DFT results

Pd6CuGa2 (space group P42/mnm); r2SCAN; elastic constant (C11): 275 GPa; elastic constant (C12): 114 GPa; elastic constant (C13): 144 GPa; elastic constant (C33): 231 GPa; elastic constant (C44): 57.9 GPa; elastic constant (C66): 14.0 GPa
BaNiRh2 (space group R-3m); r2SCAN; unscreened plasma energy of free electrons: 2.84 eV; least unscreened plasma energy over polarisations: 0.43 eV; lowest plasmon: 6.94 eV; plasmonic quality −ε1/ε2 at 633 nm: 0.50; sunlight absorbed by an opaque piece: 39 %
MgZrBi (space group P4/nmm); r²SCAN+rVV10, with independent particles; film's extinction coefficient k at 193 nm: 2.29; film's refractive index n at 193 nm: 1.07; thickness for an optical density of 3 at 193 nm: 49 nm
cotunnite-type barium chloride; r²SCAN+rVV10; bulk over shear modulus: 2.48; longitudinal sound speed: 3.75 km/s; transverse sound speed: 1.92 km/s; mean sound speed: 2.15 km/s; Debye temperature: 209 K; minimum lattice thermal conductivity: 0.45 W/(m K)
Sr3Ca12Al (space group P4/mmm); r2SCAN; permittivity at 633 nm (ε1): -9.5; permittivity at 633 nm (ε2): 5.6
RuFeIr4(110) surface (space group Pmmm), t_film = 4.4 Å; r2SCAN; density of states within about 0.2 eV of the Fermi level: 1.198 states/eV per atom; spin polarisation near the Fermi level: -0.41 %; largest spin moment on one atom: 3.185 μB
copper (space group Fm-3m), uniaxial strain ∥ [001]: +2%; MS0; volume: 11.2 Å³/atom; vs expt.: unstrained Cu (Fm-3m): volume = 11.83 Å³/atom (diffraction)
cadmium diarsenide(211) surface (space group I4122); r2SCAN (remark: may be polar); surface energy: 0.63 J/m2
PrCuAl3(112) surface (space group I4mm), Al termination above PrAl2; r2SCAN; work function: 4.05 eV
Ga3PTe3 (space group Cm); r²SCAN + SOC (remark: The undoped crystal's own electrons and holes change the coefficient by 10 μV/K or more up to 10¹⁹ per cm³ at 300 K, up to 10²⁰ at 600 K and up to 10²⁰ at 900 K, and the second set's often at heavier doping and lower temperature too. Those values, of which some even have their sign reversed, hang on the gap, and on giving electrons and holes the same relaxation time. r2SCAN usually makes a gap too narrow. HSE06 gives these bands a gap of 0.38 eV); undoped Seebeck coefficient (best conducting, 300 K): 64 μV/K; undoped Seebeck coefficient (best conducting, 600 K): 64 μV/K; undoped Seebeck coefficient (best conducting, 900 K): 48 μV/K; undoped Seebeck coefficient (second, 300 K): -150 μV/K; undoped Seebeck coefficient (second, 600 K): -186 μV/K; undoped Seebeck coefficient (second, 900 K): -195 μV/K
C8H7BaNO5 (space group P-1); HSE06; computed band gap: 3.76 eV
La4O4Te (space group I4/mmm); r²SCAN+D4; shear modulus: 25 GPa; Young's modulus: 65 GPa